First-principles data

r2SCAN+rVV10 run on La4Bi2PSe in P2/m finished: orbital-resolved DOS at E_F for La 5d (eV⁻¹ per La atom) = 0.46, orbital-resolved DOS at E_F for La 4f (eV⁻¹ per La atom) = 0.073, orbital-resolved DOS at E_F for Bi 6s (eV⁻¹ per Bi atom) = 0.001, orbital-resolved DOS at E_F for Bi 6p (eV⁻¹ per Bi atom) = 0.10, orbital-resolved DOS at E_F for P 3p (eV⁻¹ per P atom) = 0.061, orbital-resolved DOS at E_F for Se 4p (eV⁻¹ per Se atom) = 0.040
revPBE+D3 run on rutile FeF2 in #136 (remark: D3 may have made this false) finished: Fe spin moment = 3.32 Bohr magnetons; vs measured: ordered moment = 4.05 μB (for Fe, at a low temperature)
r2SCAN+rVV10 shifted to the HSE06 gap run on Cs2La2Te3S in P3m1 finished: refractive index at 589 nm (E ⊥ c) = 2.68, refractive index for 589 nm light polarised parallel to the c-axis = 2.51
DFT (r2SCAN) run on Ni5Cu3Zn3 in P1 finished: shear modulus = 65.0 GPa, elastic modulus = 173 GPa, Poisson's ratio ν = 0.33, mass density = 9.05 g cm⁻³, modulus of hydrostatic compression = 174 GPa, universal anisotropy index (5G_V/G_R + K_V/K_R − 6) = 1.6
DFT-PBEsol run on rhombohedral NbV2C2 in #166 finished: lowest Γ-point phonon frequency excluding acoustic modes (imaginary reported as negative) = 171.9 1/cm, phonon resistivity ρ_ph perpendicular to c at T = 300 K = 17.06 μΩ-cm, phonon contribution to the c-axis resistivity at 300 K = 15.77 μΩ-cm, electron-phonon mass enhancement parameter λ = 0.354, conduction-electron mean free path at 300 K = 6.793 nm
DFT (r2SCAN) run on orthorhombic Ag2MgF4 in #65 finished: E_f = -2.27 eV per atom
DFT (r2SCAN) run on hexagonal NbSi2N4 in #194 finished: bulk elastic modulus = 106 GPa
r2SCAN+rVV10 run on Sr2.238Ca0.762SnO in #221, chemically disordered alloy finished: mixing enthalpy = 14.6 meV/atom, enthalpic interaction parameter = 0.129 eV per shared site, mass density = 4.67 g cm⁻³, V/V_Vegard − 1 = 0.4 %